Tables give the first electron affinity of hydrogen (H) as 73 kJ/mol. What is the first electron affinity of helium (He)? It is zero or negative, since the atom doesn't bind an extra electron. The measured first electron affinity of lithium (Li) is 60 kJ/mol. What is the first electron affinity of beryllium (Be)? It is zero or negative, since the atom doesn't bind an extra electron. The measured first electron affinity of boron (B) is 27 kJ/mol. The element carbon (C) has a first electron affinity of 122 kJ/mol.